Calculated properties

According to PET-OMAD-S (machine-learned potential), CrB-type BaPb in Cmcm (remark: without LO-TO splitting) has an ω_max(Γ) of 103 cm^-1. According to r2SCAN meta-GGA, rock-salt TiC in Fm-3m, #225 (ε_biax = +1.6% in the (001) plane, all other strains zero) has a density of states N(E) averaged over approximately EF ± 0.2 eV of 0.131 states/eV per atom, an intraband plasma frequency ωp (isotropic average) of 3.745 eV, a Drude plasma frequency for light polarized in the basal plane of 3.749 eV, a c-axis Drude plasma frequency of 3.737 eV, a direction-averaged ρλ of 24.00 10⁻¹⁶ Ω m² and a ρλ figure of merit for basal-plane transport of 24.17 10⁻¹⁶ Ω m². According to DFT-LDA, a 2D form of PtTe in R-3m, #166 (2-layer slab) has a cleavage energy Ecl of 0.67 J m-2. At the r2SCAN meta-GGA level, Co2PdBe2 in I4/mmm, #139 shows a heat of formation of -0.28 eV atom⁻¹. According to r2SCAN meta-GGA, RbO3 in P21, #4 has an atomic volume of 17.6 Å³ per atom. At the r2SCAN+rVV10, from the optical spectrum level, Zr2InC MAX phase shows an intraband plasma frequency of 3.86 eV. At the r2SCAN meta-GGA level, MgSn2F6 in P21/c, #14 shows an atomic volume of 17.4 Å³ per atom. Experimentally, ZnO (P63mc) has a formation enthalpy of -348.28 kJ/mol (298.15 K). According to DFT (PBEsol), ZnO has a heat of formation of -1.49 eV atom⁻¹. At the r2SCAN+rVV10 level, InNbF6 in R-3, #148 shows a net magnetization of 0.00 μB per atom. In the lab, unstrained InP (F-43m) shows a volume of 25.27 Å³/atom (diffraction). According to CHGNet 0.3.0 (machine-learned potential), InP (under uniaxial strain of -3% in the [001] direction) has an atomic volume of 26.3 Å³ per atom. According to r2SCAN meta-GGA, Mo3Ni in Pm-3m has a lowest zone-center optical phonon frequency (negative if imaginary) of 185.7 cm^-1, a λep of 0.599 and a mean free path of electrons at room temperature of 5.474 nm. As measured, HfNiSn (F-43m) at ambient pressure has a volume of 18.76 Å³/atom (diffraction). According to PET-OMAD-S (machine-learned potential), half-Heusler HfNiSn (pressurized to 4 GPa) has an atomic volume of 17.8 Å³ per atom. At the r2SCAN meta-GGA level, Li2Cd2In in P4/mbm, #127 shows a calculated band-gap energy of 0.00 eV. According to r2SCAN+D3(BJ)-ATM, Cs4BiTaCl12 in R-3m (+0.5% biaxial strain in the (0001) plane) has a calculated band-gap energy of 1.05 eV. According to PBEsol+SOC, AlNbC2 in P-6m2, #187 has an atomic volume of 10.7 Å³ per atom. Measurements on Cs2CdCl4 (I4/mmm) find a formation enthalpy of -1326 kJ/mol (powder, 298.1 K, solution calorimetry). According to DFT (PBE), Cs2CdCl4 in Fddd, #70 has a heat of formation of -1.68 eV atom⁻¹.